Simulation summary

According to r2SCAN + spin-orbit coupling, conduction electrons in copper(I) tetracyanoborate (CuBC4N4) [P-43m] has a thermopower S with 1e+18 carriers/cm³ at 900 K of -888 μV K⁻¹, a thermopower S with 1e+19 carriers/cm³ at 900 K of -690 μV K⁻¹, a thermopower S with 1e+20 carriers/cm³ at 900 K of -491 μV K⁻¹ and a thermopower S with 1e+21 carriers/cm³ at 900 K of -293 μV K⁻¹.
At the r²SCAN level, Cu5MgY4 [P4/mmm] shows a mean Bader charge on yttrium atoms of 1.50 e, a mean Bader charge on magnesium atoms of 1.50 e and a mean Bader charge on copper atoms of -1.50 e.
According to r²SCAN, the amorphous HfSiO4–Y interface (remark: a learned potential made the glass; this method failed a lab check: effective work function on HfO₂) has an eWF of 3.676 eV.
At the HSE level, Cd2MgS3(110) surface [Cmc21] (outermost layer MgCdS2, subsurface Cd2S2, from the bulk band edges) shows a surface electron affinity χ of 3.93 eV.
At the r2SCAN+rVV10 level, PdTl2As4Se6S2 [C2/m] shows a calculated density of 5.65 g/cm^3, an energy relative to competing phases of 31 meV/atom and a cohesive energy E_c of 3.16 eV atom⁻¹.
According to r2SCAN + spin-orbit coupling, ZnRhCoV [P4mm] has an orbital moment μ_L of Co for spins parallel to the c axis of 0.051 μ_B, an orbital moment μ_L of Rh for spins parallel to the c axis of 0.002 μ_B, a m_orb(Co) for M ∥ a of 0.050 μ_B and a m_orb(Rh) for M ∥ a of 0.004 μ_B.
At the HSE level, BeB12N2 [C2/c] shows a calculated minimum direct band gap of 3.32 eV.
At the r²SCAN level, Mg2CaTe3 [Cmcm] shows an electron effective mass of 0.55 m₀.
At the HSE level, Bi2In4Ca [C2/m] shows a N(E) within ~0.4 eV of E_F of 0.429 states/eV per atom.
According to r2SCAN with HSE06 band edges, a substitutional C impurity at the O site (C_O) in PrNaO2 [I41/amd] (remark: further charges may be stable) has a photoluminescence linewidth at 300 K for recombination of a valence-band hole with the defect in charge state +3 of 0.59 eV.
According to TM, TiSiCSn [R3m] has a N(E) within ~0.2 eV of E_F of 0.745 states/eV per atom, an average Fermi velocity of 2.257 10⁵ m/s, a spin polarisation in the vicinity of the Fermi level of 8.23 % and a maximum site-projected spin moment of 0.225 μ_B.
According to r²SCAN, Ru2Nb3Ta [Cmmm] has a reflectivity (450 nm) of 61 %, a reflectivity (550 nm) of 66 %, a reflectivity (633 nm) of 67 % and a reflectivity (650 nm) of 67 %.
At the HSE06+D3 level, TeO2 [Fdd2] shows a volume of 15.2 Å³ per atom. In experiments on TeO2 (P41212), the volume is 14.70 Å³/atom (diffraction).
According to r²SCAN, La3WO9B [P63] (remark: signs depend on the cell's orientation) has an ionic part of the EO coefficient r33 of 2.88 pm/V, an ionic part of the EO coefficient r13 of -0.26 pm/V, an ionic part of the EO coefficient r51 of -0.13 pm/V and an ionic part of the EO coefficient r41 of 0.14 pm/V.
At the r²SCAN level, ScCoSr2PO3 [P4/nmm] (300 K) shows a median speed of the phonons responsible for heat conduction along the easiest heat-flow direction of 2.4 km s⁻¹ and a τ_median of heat carriers along the axis of largest κ of 1.3 ps.
According to r2SCAN+rVV10, MgCaSrSbP [Cmc21] (300 K) has an a-axis lattice thermal conductivity of 4.4 W/m-K, a κ_lat (b axis) of 2.3 W/m-K and a κ_L along c of 2.6 W/m-K.
At the r²SCAN level, Cu3IrSr2Ge4 [P-4m2] shows a volume of 18.5 Å³ per atom.
According to PET-OMAD-S+D3(BJ) (machine-learned potential), Ga2AsSb [P-4m2] (under biaxial strain of +2.25% in the (001) plane, other dimensions fixed) has an elastic strain energy of 9.875 meV/atom and a mean in-plane stress σ_∥ (positive = tensile) of 2.727 GPa.
At the r2SCAN+rVV10 with HSE06 band edges level, 1L-GeSe supported on Cd(0001) (remark: this method failed a lab check: a barrier's change between two contacts, against spectra) shows an n-SBH of 0.662 eV and a p-SBH of 1.21 eV.
At the r²SCAN level, Zr2Hf3CN4 [I4mm] shows an E_f of -1.76 eV atom⁻¹.
At the r2SCAN+rVV10 level, In3BiTe6 [P21/m] shows a calculated density of 6.20 g/cm^3, an energy relative to competing phases of 16 meV/atom and a cohesive energy E_c of 2.92 eV atom⁻¹.
According to HSE, C14H12CdN8S2(001) surface [P-1] (outermost layer H, subsurface N, from the bulk band edges) has a surface electron affinity χ of 3.41 eV.
At the r²SCAN level, MgPtCm2O6 [P21/c] shows an electron effective mass of 2.60 m₀.
At the GGA-PBEsol level, CSi4 [Imm2] ((001)-plane biaxial strain: +3%) shows a volume of 16.0 Å³ per atom.
According to r2SCAN+U, SnFeSr4O8 [P4/mmm] has a current spin polarization of 100 %.
At the HSE level, a Ge-site vacancy (V_Ge) in Ga2MgGeN4 [I-42m] (remark: further charges may be stable) shows a (3-/2-) CTL above the VBM of 3.34 eV and a (3-/2-) CTL below the CBM of 0.09 eV.
According to r2SCAN+rVV10, LaPTe [Pnma] has a C44 of 28.8 GPa, a C55 of 27.1 GPa and a C66 of 29.0 GPa.
According to HSE, PbLa2CdO6 [R3] has a calculated smallest direct gap of 2.782 eV.
At the r2SCAN+rVV10 level, C3H6BrLiN2 [P21/c] shows an average atomic basin volume of lithium from Bader analysis of 3.6 Å3, an average atomic basin volume of carbon from Bader analysis of 8.9 Å3, an average atomic basin volume of nitrogen from Bader analysis of 17.3 Å3, an average atomic basin volume of hydrogen from Bader analysis of 6.8 Å3 and an average atomic basin volume of bromine from Bader analysis of 44.5 Å3.
According to r²SCAN, AuAgPdMg [F-43m] has a free-carrier plasma frequency of 7.89 eV, an rms Fermi velocity ⟨v_F²⟩^(1/2) of 11.4 ×10⁵ m/s and a product of resistivity and mean free path of 9.15 ×10⁻¹⁶ Ω m².
According to r²SCAN, Zr3N2 [R-3c] has a phonon-limited basal-plane resistivity at 300 K of 57.19 μΩ cm, a phonon-induced electrical resistivity in the c direction at 300 K of 30.66 μΩ cm, a λ_ep of 0.372 and an electronic mean free path ℓ at 300 K of 5.154 nm.
At the r²SCAN level, spinel cadmium aluminate (4 GPa) shows a ν_VRH of 0.349, a v_L (polycrystal) of 7.656 km s⁻¹, a shear sound speed (polycrystalline) of 3.691 km s⁻¹ and a θ_D from the mean sound velocity of 567.2 K.